Simulation summary

When SrZnO2 in Pnma is calculated with HSE06, the calculated band gap is 3.84 eV. Experiment gives SrZnO2 (Pnma) a band gap of 3.95 eV (nanostructure, optical absorption edge).

When ZrPt2Se6 in C2/m, No. 12 (+2.4% (001) biaxial strain, out-of-plane dimension fixed) is calculated with PBEsol0, the calculated band gap is 1.61 eV.

When WMo3S7Te in P3m1 is calculated with HSE06+D3(BJ), the calculated band gap is 0.80 eV.

When VMo3S7Se in P3m1, No. 156 is calculated with HSE06+D3(BJ) (remark: doubtful), the calculated band gap is 0.28 eV.

We ran HSE06 on Ba2YGaTe5 in Cmc21 and found that its calculated band gap is 1.08 eV. In experiments on it, the band gap is 1.08 eV (powder, diffuse reflectance).

We ran r2SCAN on Y4LuP5 in I4/m, No. 87 (biaxial ε_∥ = +1%, (001) plane) and found that its calculated band gap is 0.00 eV.

When cubic rubidium perchlorate in F-43m, No. 216 is calculated with HSE06, the calculated band gap is 7.24 eV.

We ran r2SCAN on Mo2Cr2C3 in C2/m, No. 12 and found that its calculated band gap is 0.00 eV.